How well do first-principles methods describe alpha-Gd?

Net moment. Experiment gives 7.55 μB (saturation moment per atom, magnetization), 7.6 μB (saturation moment per atom, from low-temperature saturation magnetisation) and 7.63 μB (saturation moment per atom, low-temperature saturation magnetization). Calculations give 7.93 μB/atom with LAK, 7.385 μB/atom with DFT (LDA), 7.83 μB/atom with DFT-HSE06, 7.72 μB/atom with RPBE, 7.445 μB/atom with PBEsol+SOC, 7.86 μB/atom with B3LYP, 7.88 μB/atom with HSE06+D3, 7.91 μB/atom with PBE0, 7.93 μB/atom with r2SCAN+rVV10, 7.93 μB/atom with r2SCAN+D3, 7.679 μB/atom with DFT-PBE, 7.628 μB/atom with DFT-PBEsol, 7.651 μB/atom with WC and 7.93 μB/atom with DFT-r2SCAN.

Young's modulus. In the lab it is 54.8 GPa (hexagonal), 56 GPa and 56.2 GPa (low reliability). Calculations give 73.9 GPa with HSE06+D3, 50.2 GPa with vdW-DF2, 69.7 GPa with r2SCAN0, 58.7 GPa with AM05, 55.1 GPa with DFT-PBE, 63.9 GPa with r2SCAN+rVV10, 67.6 GPa with DFT-HSE06, 71.9 GPa with PBE0, 59.5 GPa with DFT-PBEsol, 62 GPa with DFT (LDA), 57.8 GPa with vdW-DF3-opt2, 59.8 GPa with PBE+D3, 54.2 GPa with RPBE and 62.5 GPa with DFT-r2SCAN.

C33. Measurements give 71.91 GPa (hexagonal, single crystal, 298 K), 71.9 GPa (α, hcp, single crystal, 298 K, adiabatic) and 71.55 GPa (295 K, measured values compiled by Hearmon). Calculations give 75.8 GPa with PBE+D3, 65.8 GPa with BLYP, 85.6 GPa with r2SCANh, 75.6 GPa with vdW-DF-cx, 81 GPa with DFT-HSE06, 78.4 GPa with DFT-r2SCAN, 75.7 GPa with DFT-PBEsol, 74.3 GPa with AM05, 74.8 GPa with r2SCAN0, 81.4 GPa with DFT (LDA), 88.9 GPa with PBE0, 80.1 GPa with HSEsol, 69.6 GPa with DFT-PBE and 80 GPa with r2SCAN+rVV10.